Computed values

SrCuO2 (strontium copper oxide) (Cmcm) (external pressure of 7.5 GPa) was studied in HSE06, where its calculated band gap equals 0.00 eV. In experiments on SrCuO2 (Cmcm), the optical gap is 1.42 eV (roughly, for light polarised along the Cu–O chains, at 300 K, by optical absorption and photoreflectance, on a single crystal).

Ca2Os2Ge2C (C2/m) (with the lattice vectors of Ca2Fe2Ge2C) was studied in PBEsol, where its calculated band gap equals 0.00 eV.

Within LAK, Ba2SnTeS6 (Pmn21) is found to have a calculated band gap of 1.18 eV.

Zr2CuGe4 (zirconium copper germanide) (Cmcm) was studied in r²SCAN, where its calculated band gap equals 0.00 eV.

Within HSE06, SnGe11 (tin germanide) (C222) (biaxially strained by -1.5% in the (010) plane) is found to have a calculated band gap of 0.51 eV.

Within r²SCAN-L, BaSr2Mg2In2 intermetallic (R-3m) is found to have a calculated band gap of 0.00 eV.

BaBi2Sc2Se7 (R32) was studied in PBEsol, where its calculated band gap equals 2.00 eV.

9R-barium metasilicate (uniaxial [1-100] strain of -4.5%, laterally clamped) was studied in HSE06, where its calculated band gap equals 5.94 eV.

Within B3LYP, C6H8Cl2N2Pd (P2/c) (biaxially strained by -1% in the (010) plane) is found to have a calculated band gap of 3.19 eV.

BiCrCl6 (bismuth chromium chloride) (C2) was studied in HSE06, where its calculated band gap equals 3.46 eV.

Cs2ScAlTe4 (cesium scandium aluminum telluride) (C2) was studied in r²SCAN, where its calculated band gap equals 2.29 eV.

CuRh3 (I4/mmm) (on the lattice of IrRh3) was studied in HISS, where its calculated band gap equals 0.00 eV.

Within r²SCAN, LiIn2S3Br (R-3m) is found to have a calculated band gap of 2.20 eV.

cubic calcium hexafluorozirconate (Fm-3m) (biaxially strained by +1.6% in the (001) plane) was studied in r²SCAN, where its calculated band gap equals 7.57 eV.

Within r²SCAN, Mg2IrIn intermetallic (P4/mmm) is found to have a calculated band gap of 0.00 eV.

LiCdSeI (R3m) was studied in mBJ, where its calculated band gap equals 2.55 eV.

Ba2PbTe3 (barium lead telluride) (P-3m1) (biaxially strained by +1% in the (0001) plane) was studied in HSE06, where its calculated band gap equals 2.22 eV.

Within HSE06, AuNi8CuSn2 intermetallic (P3m1) is found to have a calculated band gap of 0.00 eV.

Within HSE06, C4H2N4S4 (C2/c) is found to have a calculated band gap of 4.33 eV.

SrRh2Sn2 intermetallic (P4/nmm) was studied in HSE06, where its calculated band gap equals 0.00 eV.

Within EV93, the (001) surface of LaFeF6 (Fm-3m) (8.5 Å film) is found to have a calculated band gap of 1.59 eV.

SrCaPb intermetallic (Pnma) (sheared by +1.2% between the [010] and [001] axes) was studied in r²SCANh, where its calculated band gap equals 0.93 eV.

Within revPBE, orpiment (arsenic trisulfide) (remark: it relaxed far from the starting structure) is found to have a calculated band gap of 2.37 eV. Measurements on it find a band gap of 2.5 eV (monoclinic).

Within HSE06, PaPuBr6 (protactinium plutonium bromide) (C2/m) is found to have a calculated band gap of 0.59 eV.